- Pd3HgTlSe2 (R-3m, No. 166): DFT-r2SCAN volume 20.6 Å³/atom
- Ag2BiI5 (I4/m, No. 87): DFT-HSE06 computed band gap 1.07 eV [lab value: Ag2BiI5 (alloy, R-3m): band gap 1.82 eV (film, UV-vis absorption)]
- NaI2O4F3 (C2/m, No. 12): DFT-r2SCAN volume 15.0 Å³/atom
- RbLaS2 (R-3m): DFT-r2SCAN magnetic moment 0.00 μB/atom
- RbCr(SO4)2 (P-3, No. 147): r2SCAN+U fit to orders, Monte Carlo Curie temperature by the fit to orders 4 K
- La4Tc3O12 (R-3, No. 148): DFT-r2SCAN formation energy -2.82 eV/atom
- Pt2ZnGa2Si (P-4m2, No. 115): DFT-PBEsol volume 16.7 Å³/atom
- MoSiAs (P4/nmm, No. 129): r2SCAN+SOC volume 15.4 Å³/atom
- Ca2GaTaO6 (P21/c): DFT-PBE density 6.00 g/cm³, energy above competing phases 7 meV/atom, cohesive energy 6.09 eV/atom
- Hf2CuSb3 (P-4m2): DFT-r2SCAN density 10.02 g/cm³, energy above competing phases 50 meV/atom, cohesive energy 4.44 eV/atom, states at Fermi level 0.49 per eV per atom
- PrNi5 (P6/mmm, No. 191): DFT-r2SCAN formation energy -0.23 eV/atom [lab value: formation enthalpy -160.6 kJ/mol, or -0.2774 eV/atom (CaCu5 type)]
- RbBaBr3 (Pnma, No. 62): DFT-r2SCAN volume 43.0 Å³/atom
- La2Mn6O9 (R-3, No. 148): r2SCAN+U computed band gap 2.55 eV
- Zr2TiBr6 (Cm, No. 8): rev-vdW-DF2 computed band gap 0.61 eV
- w-BAs: RPBE+D3 electron effective mass 0.31 m_e
- ordered Ga0.25Al0.75As (P-43m, No. 215): HSE06+D3(BJ) computed band gap 1.92 eV [lab value: Ga0.25Al0.75As (alloy, F-43m): band gap 2.0 eV (300 K, indirect, Schottky barrier photoresponse)]
- ordered Cs0.5Na0.5H (P3121, No. 152): DFT-HSE06 computed band gap 4.14 eV
- YFeCo2 (R-3m, No. 166): DFT-PBE magnetic moment 1.12 μB/atom
- BaCu4Te3 (Cmcm, No. 63): DFT-r2SCAN magnetic moment 0.00 μB/atom
- CoGe2 (P-3m1): DFT-PBE volume 14.9 Å³/atom
- Mn5Fe13Ga7Ge3 (Pmm2): DFT-r2SCAN density 7.90 g/cm³, energy above competing phases 38 meV/atom, cohesive energy 3.98 eV/atom, states at Fermi level 0.44 per eV per atom
- ZnPdF6 (R-3, No. 148), compare: mixture: DFT (LDA) volume in LDA 11.25 Å³ per atom, formation energy in LDA -1.875 eV per atom [lab value: volume 12.10 Å³/atom (diffraction)]
- MgZr2In7 (P4/m, No. 83): DFT-r2SCAN density 7.49 g/cm³, energy above competing phases 52 meV/atom, cohesive energy 3.23 eV/atom, states at Fermi level 0.40 per eV per atom
- LiRuWO6 (P-31c): DFT-r2SCAN largest atomic moment 1.34 μB, magnetisation 0.00 T, lead of parallel spins over the best other order -86 meV per magnetic atom
- ZnTe, biaxial ε∥ = -1%, (001) plane: Stillinger-Weber (force field) volume 28.1 Å³/atom [lab value: unstrained ZnTe (F-43m): volume 28.22 Å³/atom (diffraction)]
- HfFe3Ir8 (P-62m, No. 189): DFT-r2SCAN computed band gap 0.00 eV
- PdAgH (R3m): anisotropic Eliashberg theory in r2SCAN superconducting temperature by anisotropic Eliashberg theory in r2SCAN 0.6 K
- LuInS2 (R-3m, No. 166): r2SCAN+rVV10 density 6.09 g/cm³, energy above competing phases 51 meV/atom, cohesive energy 4.93 eV/atom
- TiMoHfC (P63mc, No. 186): DFT (LDA) density of states within about 0.2 eV of the Fermi level 1.132 states/eV per atom
- TiCuSb (P63/mmc): DFT-r2SCAN density 7.65 g/cm³, energy above competing phases 176 meV/atom, cohesive energy 3.90 eV/atom, states at Fermi level 0.56 per eV per atom
- rocksalt NaBr, biaxial ε∥ = -1.5%, (110) plane: SCAN electron effective mass 0.33 m_e
- ordered Sc0.5Al0.5N (P4/mmm, No. 123), -1% strain applied along the [110] axis: GW (G₀W₀@PBEsol) computed smallest direct gap 1.787 eV